Simulation summary

r²SCAN gives tetragonal Ca2Ir4InSn3 [P-4m2] an absolute value of the nuclear quadrupole coupling constant of indium of 53.5 MHz and a highest-frequency In NQR line of 8.92 MHz.

r²SCAN gives tetragonal Ca2ScIr4Ge3 [P-4m2] a formation energy per atom of -0.79 eV per atom.

r²SCAN predicts that tetragonal CaAu4Cd2 [I4/mmm] has an imaginary dielectric function ε_2 (interband only) at 3 eV of 6.1 and an imaginary dielectric function ε_2 (interband only) at 5 eV of 4.4.

r²SCAN predicts that Ti3Ru2Pb2 [I4/mmm] has a density of 9.46 g cm⁻³, a ΔE vs. competing phases of 147 meV/atom, an energy of cohesion of 4.98 eV per atom and a DOS at the Fermi level of 0.50 per eV per atom.

r2SCAN+rVV10 gives NaBiSn2Br8 [P2/m] an electron effective mass m* of 0.57 m0.

r2SCAN + spin-orbit coupling gives electrons in Hf2TiNi2Pd2As4 [Pm] (remark: The undoped crystal's own electrons and holes change the coefficient by 10 μV/K or more up to 10²⁰ per cm³ at 300 K, up to 10²¹ at 600 K and up to 10²¹ at 900 K, and the second set's often at heavier doping and lower temperature too. Those values hang on the overlap, and on giving electrons and holes the same relaxation time. r2SCAN can close a real gap. HSE06 gives these bands no gap) a S (600 K, doping 1e+18 cm⁻³) of 0 uV/K, a S (600 K, doping 1e+19 cm⁻³) of -1 uV/K, a S (600 K, doping 1e+20 cm⁻³) of -12 uV/K and a S (600 K, doping 1e+21 cm⁻³) of -69 uV/K.

r²SCAN predicts that HfZr2N3 [P-3m1] has a 400–700 nm absorption cross section per volume of a sphere in water in the small-particle limit of 70 μm²/μm³ and a 700–1350 nm absorption cross section per volume of a sphere in water in the small-particle limit of 0.65 μm²/μm³.

r²SCAN gives hexagonal Zr2Co12P7 [P-6] a d ln M/d ln V of 1.08 and an inverse volume compressibility of 230 GPa.

PBE0 gives orthorhombic PdGe a mean atomic volume of 16.0 Å3/atom. In the lab, it shows a volume of 15.75 Å³/atom (diffraction).

r²SCAN gives cubic MgVRh2 [Fm-3m] a formation energy per atom of -0.46 eV per atom.

PBEsol+D3(BJ) predicts that rhombohedral InAl4P3As2 [R3m] has an ε_∞ (isotropic average) of 9.329, a polarization-averaged long-wavelength refractive index of 3.054 and a double refraction (n_e − n_o) of 0.015.

r²SCAN gives a (100)-oriented surface of orthorhombic Sc3IrAg2 [Cmmm] (top layer Sc3IrAg2, then Sc3IrAg2) a direction-averaged surface stress (tensile positive) of 1.1 N/m.